Calculated properties

Crystal & Space group & System & Theory & Remark & Result & experiment \\
\hline
Ni7(TeO3)6Cl2 & R-3 & - & r²SCAN+U & - & volume 15 Å³/atom & volume = 14.63 Å³/atom (293 K, diffraction) \\
AgAu2Sn3 & Pnma & - & r²SCAN & - & formation energy 0.0 eV/atom & - \\
cubic ZrRu(100)/tetragonal CrO2(100) & - & - & r²SCAN+rVV10 & - & work of separation 4.62 J/m²; shortest distance across 1.93 Å; contact potential -2.29 eV & - \\
Cu2GaAlSe2S2 & C2 & Si on Al's site, in the growth that favours it most & r²SCAN with HSE06 band edges & further charges may be stable & formation energy with Fermi level at valence band top (charge +1) -0.49 eV; formation energy with Fermi level at valence band top (charge 0) 1.55 eV; formation energy with Fermi level at valence band top (charge -1) 3.54 eV & - \\
Hf3Ti2In4 & C2/m & - & r²SCAN & - & resistivity times mean free path along worst axis 46.5 ×10⁻¹⁶ Ω m² & - \\
LaNiAuSn2 & P4/nmm & - & r²SCAN & - & formation energy -0.7 eV/atom & - \\
antiperovskite Sc3AlC & Pm-3m & - & PET-OMAD-S (machine-learned potential) & - & shear modulus (Hill average) 81.84 GPa; Young's modulus (Hill average) 191.7 GPa; elastic constant C11 217.5 GPa; elastic constant C12 36.97 GPa; elastic constant C44 76.65 GPa; Poisson's ratio (Hill average) 0.171 & - \\
RbAu(SeO4)2 & C2/m & absolute temperature 300 K & r²SCAN & - & lattice thermal conductivity within one 100 nm grain (a) 0.57 W/(m K); lattice thermal conductivity within one 100 nm grain (c) 0.37 W/(m K) & - \\
SrNH & Pnma & holes in the valence band & r²SCAN with spin–orbit coupling & - & highest power factor over relaxation time (with a coefficient of at least 100 microvolt per K, 300 K) 13 ×10¹⁰ W/(m K² s) & - \\
Ti5C4O & C2/m & - & r²SCAN & - & states at the Fermi level 0.30 per eV per atom & - \\
LiNbO3-type MgTiO3 & R3c & under biaxial strain of +1% in the (10-10) plane & GGA-PBEsol & - & lowest optical phonon at the zone centre (negative if imaginary) 235.3 cm⁻¹; mean electronic relative permittivity 5.106; long-wavelength refractive index (mean over directions) 2.260 & unstrained MgTiO3 (geikielite (hexagonal), R-3): refractive index = 2.19 (mean index) \\
RbLiPuS3 & P2_1/m & - & r²SCAN+rVV10 & - & sizes of spin moments (with spin-orbit coupling, Pu) 3.78 μB; net spin moment (with spin-orbit coupling) 3.86 μB per formula unit & - \\
HgReO4 & P2_1/c & - & r²SCAN+rVV10 and r²SCAN & - & electron Frohlich coupling 6.82; hole Frohlich coupling 7.93; mean longitudinal polar phonon 23 meV & - \\
(3-10)-oriented Ti4N5 surface & P-1 & - & r²SCAN & - & work function 3.8 eV & - \\
K3Sm2TbTe6 & C2/m & - & HSE & 4f levels left out & computed least direct gap 2.51 eV; computed band gap with spin-orbit coupling 1.57 eV; computed least direct gap with spin-orbit coupling 2.38 eV & - \\
CsCuZnSe2 & Cmme & - & r²SCAN+rVV10 & - & quadrupole coupling size (Cu) 52.2 MHz; highest NQR line (Cu) 26.5 MHz; field gradient Vzz (Zn) 1.02 ×10²¹ V/m²; field gradient's asymmetry (Zn) 0.11; quadrupole coupling size (Zn) 3.01 MHz; highest NQR line (Zn) 0.900 MHz & - \\
La2Zn4Ga3Ge & P-4m2 & - & r²SCAN & - & electrons per atom (filled shells, Ge 4p) 3.1; band centre from the Fermi level (filled shells, Ge 4p) -3.28 eV & - \\
Rb2PbU3S8 & R3m & - & r²SCAN+rVV10 & - & energy above hull 90 meV/atom; cohesive energy 4.91 eV/atom; density 4.96 g/cm³; formation energy with spin-orbit coupling -1.511 eV/atom & - \\
BaCr2S4 & Pmmn & at 600 K & r²SCAN & - & median free path (heat carriers) 11 nm; median speed (heat carriers) 2.8 km/s; median lifetime (heat carriers) 4.4 ps & - \\
Na2MnCr2O6 & C2/m & - & HSE & - & computed band gap 3.3 eV & - \\
La2MgVO6 & R-3 & - & r²SCAN+U shifted to the HSE06 gap & - & refractive index at 589 nm (across c) 2.24; refractive index at 589 nm (along c) 2.23 & - \\
BaNd2CoS5 & I4/mcm & - & r²SCAN & 4f levels left out; 4f moments left out & gap slope with pressure -35.3 meV/GPa; computed gap slope with log volume 2.37 eV; computed least direct gap slope with log volume 1.86 eV; log moment slope with log volume 0.15; hydrostatic bulk modulus 67.1 GPa & - \\
Ba2LaTaO6 & I4/m & - & HSE06+BSE & doubtful & binding energy of the lowest direct exciton 0.618 eV; energy of the lowest bright exciton 4.793 eV; refractive index at 589 nm with excitons 2.184 & - \\
Ca3Mn2Si3O12 & I41/a & - & r²SCAN+U & - & electrons per atom (filled shells, Mn 3d) 4.9; band centre from the valence band top (filled shells, Mn 3d) -3.78 eV; electrons per atom (filled shells, Si 3p) 0.9; band centre from the valence band top (filled shells, Si 3p) -5.04 eV; electrons per atom (filled shells, O 2p) 5.2; band centre from the valence band top (filled shells, O 2p) -3.45 eV & - \\
Cr(110) on ThO2(110) (fluorite structure) & - & - & r²SCAN+rVV10 & - & spacing 1.91 Å & - \\
amorphous Ge9Se80S11 & - & - & r²SCAN with HSE06's shift & a learned potential made the glass & refractive index at 1550 nm 2.497 & - \\
Ag2In2SiSe6 & Cc & - & r²SCAN with spin–orbit coupling & The undoped crystal's own electrons and holes change the coefficient by 10 μV/K or more up to 10¹⁸ per cm³ at 900 K, and the second set's often at heavier doping and lower temperature too. Those values hang on the gap, and on giving electrons and holes the same relaxation time. r2SCAN usually makes a gap too narrow. HSE06 gives these bands a gap of 1.41 eV & undoped Seebeck coefficient with scattering by density of states (600 K) -737 μV/K; undoped Seebeck coefficient with scattering by density of states (900 K) -481 μV/K & - \\
RuAl & P4/mmm & - & MS0 & - & volume 13 Å³/atom & RuAl (Pm-3m): volume = 13.39 Å³/atom (diffraction) \\
Pt3Ge5 & Pm & - & r²SCAN & - & volume 18 Å³/atom & - \\
Cd4S2SeTe & I-42m & - & r²SCAN & - & volume 29 Å³/atom & - \\
Al2SnO4 & Ama2 & - & r²SCAN & - & electronic permittivity 3.46; ionic permittivity 7.23; refractive index 1.86; birefringence 0.097; reflectance below the gap 0.091; electronic polarisability 10.6 Å³ per formula unit & - \\
La5Mg4Ag4 & I4/m & - & r²SCAN & - & mean Bader charge (La) 1.04 e; mean Bader charge (Mg) 0.98 e; mean Bader charge (Ag) -2.28 e & - \\